First-principles data

Q: What does r2SCAN give for Lu<sub>3</sub>NSn in Pm-3m?
A: The net magnetization is 0.00 μB/atom.

Task: estimate the r2SCAN result for CrLi<sub>2</sub>NiO<sub>4</sub> in Imma (remark: the magnetic order is undecided).
Answer: site magnetic moment (max.) 2.15 μ_B, μ_0M_s 0.69 T, absolute spin polarisation at the Fermi level 100 % and E(lowest non-FM order) − E(FM) 2 meV per magnetic atom

Q: What does a study of an altermagnet's splitting in HSE06 (with r2SCAN+U+rVV10's k-mesh correction) give for CoO<sub>3</sub>Te in Pnma?
A: The mean AM spin splitting at the HSE06 level is 0.025 eV.

Task: estimate the r2SCAN result for defect chalcopyrite CdAl2Se4 in I-4.
Answer: G-modulus 21 GPa and Young's modulus of elasticity 53 GPa

Task: estimate the r2SCAN result for BaBeGeO<sub>4</sub> in I-4 (remark: without LO-TO splitting).
Answer: top zone-centre optical mode 869 cm⁻¹

Q: What does r2SCAN give for Mg<sub>3</sub>Pd<sub>3</sub>Sb<sub>2</sub>Sn in I-4m2?
A: The lowest principal plasma energy is 5.24 eV, the solar absorption efficiency of a flat surface is 31 %, the localized surface plasmon resonance quality factor −ε<sub>1</sub>/ε<sub>2</sub> at 633 nm is 2.69, the reflectance at 633 nm is 78 %, the daylight transmittance at a film thickness of 10 nm is 79 % and the variation of reflectance R with polarisation at 633 nm is 4 points.

Q: What does PBEsol give for WC-type MoP (+1.5% (10-10) biaxial strain)?
A: The volume is 14.4 Å³ per atom.
Experimentally, unstrained MoP (P-6m2) has a volume of 14.35 Å³/atom (diffraction).

Task: estimate the PBE result for NbVCo2Sb2 in I-42d.
Answer: formation enthalpy -0.23 eV/atom

Task: estimate the MACE-MPA-0 (machine-learned potential) result for AgAl<sub>2</sub>Ti in P4/mmm.
Answer: elastic constant C<sub>44</sub> 91.89 GPa, Poisson's ratio (Voigt–Reuss–Hill average) 0.254, isotropic aggregate V<sub>P</sub> 6.226 km/s, polycrystalline shear wave velocity 3.576 km/s and Debye temperature from elastic wave velocities 470.1 K

Q: What does r2SCAN give for the (100) surface of ScF3 in Pm-3m?
A: The VBM depth below vacuum is 10.04 eV.

Q: What does PBEsol give for CMoW in I-4m2?
A: The resistivity ρ at 300 K is 21.6 uOhm cm.

Q: What does r2SCAN+rVV10 give for Na2AgSb in Cmcm?
A: The ρ is 4.46 g cm⁻³, the decomposition energy (negative if stable) is -30 meV per atom and the E<sub>coh</sub> is 2.48 eV/atom.

Q: What does PBEsol on HSE06 bands+SOC give for AlIn<sub>2</sub>N<sub>3</sub> in P-3m1 (uniaxial strain ∥ [0001]: +2.4%)?
A: The one-third of the trace of the electron mobility tensor at 300 K is 1373 cm² V⁻¹ s⁻¹, the μ<sub>n</sub> (∥ stress, 300 K) is 1496 cm² V⁻¹ s⁻¹, the mean electron mobility transverse to the applied stress at 300 K is 1311 cm² V⁻¹ s⁻¹, the directionally averaged hole mobility at 300 K is 24.44 cm² V⁻¹ s⁻¹, the longitudinal hole mobility μ<sub>h</sub> (along the stress, T = 300 K) is 15.03 cm² V⁻¹ s⁻¹ and the average μ<sub>h</sub> normal to the stress axis at 300 K is 29.15 cm² V⁻¹ s⁻¹.

Q: What does r2SCAN+rVV10 give for Sn2BiTaO6 in Pmm2?
A: The CBM effective mass is 0.64 m₀.

Q: What does PBEsol with the coupling to phonons give for C<sub>4</sub>NNbTi<sub>4</sub> in R-3m?
A: The electronic heat capacity coefficient γ<sub>el</sub> is 9.28 mJ/(mol K²).

Task: estimate the PBE+D3(BJ) result for fluorite-type Cl<sub>2</sub>Sr in Fm-3m (+0.5% (110) biaxial strain).
Answer: volume 28.7 Å³ per atom
When unstrained Cl2Sr (Fm-3m) is measured, the volume is 28.23 Å³/atom (diffraction).

Q: What does PW91 give for perovskite KMgF3 in Pm-3m?
A: The computed minimum direct band gap is 7.680 eV.

Q: What does r2SCAN+rVV10 give for TiTa2W in F-43m?
A: The volume is 16.9 Å³ per atom.

Task: estimate the PBEsol result for LaI in P63/mmc.
Answer: cell parameter a 3.912 angstrom, length of lattice vector c 9.445 angstrom, ρ 7.052 g cm⁻³ and average distance from each atom to its closest neighbor 3.268 angstrom
Experiment gives LaI (P63/mmc) a = 3.929, c = 9.712 Å (diffraction).

Q: What does r2SCAN give for CuLiSi in P-3m1?
A: The net magnetization is 0.00 μB/atom.

Task: estimate the r2SCAN result for F<sub>4</sub>IRb in I4/mcm.
Answer: ρ 3.79 g cm⁻³, decomposition energy (negative if stable) -1 meV per atom and E<sub>coh</sub> 2.96 eV/atom

Task: estimate the MACE-MPA-0 (machine-learned potential) result for AsBGaSb in R3m (+0.8% (0001) biaxial strain).
Answer: strain energy per atom 1.237 meV per atom and average in-plane stress (tensile positive) 1.161 GPa

Q: What does r2SCAN+rVV10 with independent particles and HSE06's gap give for P<sub>4</sub>Si<sub>2</sub>W in P6<sub>3</sub>/mmc?
A: The ion-clamped dielectric constant within the independent-particle approximation (IPA) is 13.62, the polarization anisotropy of the absorption onset is 1.17 eV, the theoretical maximum solar cell efficiency for a film 500 nm thick is 25.0 % and the optical absorption coefficient α at 589 nm is 10.27 per μm.

Q: What does WC give for Ti3ZrCrN5 in Cm (remark: doubtful: the k-mesh, or the interpolation on it, may be too coarse)?
A: The near-Fermi-level density of states (DOS, window half-width ≈ 0.4 eV) is 0.461 states/eV per atom.

Q: What does SevenNet-l3i5 (machine-learned potential) give for Co<sub>5</sub>Ir in Amm2 ((100) plane strained biaxially by +2%, remaining dimensions unchanged)?
A: The strain energy per atom is 12.43 meV per atom and the average in-plane stress (tensile positive) is 8.015 GPa.

Task: estimate the PBE result for a Ga-on-Zr substitution (GaZr) (site 1 of 2) in GeHfO<sub>8</sub>Zr<sub>2</sub> in Pm (1/4 substitution) (remark: doubtful: it includes the strain energy of another functional's geometry).
Answer: substitutional energy 7.38 eV

Task: estimate the r2SCAN result for elpasolite Cl<sub>6</sub>Cs<sub>2</sub>GdNa.
Answer: ρ 3.47 g cm⁻³, decomposition energy (negative if stable) -25 meV per atom and E<sub>coh</sub> 3.88 eV/atom
Measurements on it find a density of 3.52 g/cm³.

Task: estimate the r2SCAN linear response, Monte Carlo result for CoFeO<sub>4</sub>Rb<sub>2</sub> in Pc (transition: Curie).
Answer: T<sub>C</sub> (linear response) 914 K

Task: estimate the PBE0@PBE result for B1 ClK.
Answer: computed energy gap 7.37 eV
Experiment gives it a band gap of 8.4 eV (direct).

Q: What does HSE06, with the vacuum from r2SCAN+rVV10 give for BiCdIO<sub>2</sub>(010) surface in Amm2 (against: water)?
A: The surface HSE06-calculated ionization energy (IE) is 5.88 eV and the surface electron affinity χ calculated with HSE06 is 3.18 eV.

Task: estimate the Boltzmann equation in r2SCAN result for BaS<sub>3</sub> in P-42<sub>1</sub>m (temperature: 300).
Answer: average lattice thermal conductivity at 300 K from the Boltzmann transport equation with r2SCAN 1.78 W/m-K, lattice thermal conductivity along the least conductive direction at 300 K (r2SCAN) 1.67 W/m-K, ratio of the largest to the smallest principal lattice thermal conductivity at 300 K calculated with r2SCAN 1.1, mean fractional phonon linewidth ⟨Γ/ω⟩ at T = 300 K from r²SCAN 3.6 % and Wigner coherence term as a fraction of the total lattice thermal conductivity at 300 K (r2SCAN, Boltzmann transport) 5 %

Task: estimate the r2SCAN result for ordered PdIn<sub>0.5</sub>Ga<sub>0.5</sub> in Fm-3m.
Answer: ρ 10.24 g cm⁻³, decomposition energy (negative if stable) 93 meV per atom, E<sub>coh</sub> 3.88 eV/atom and Fermi-level density of states 0.39 per eV per atom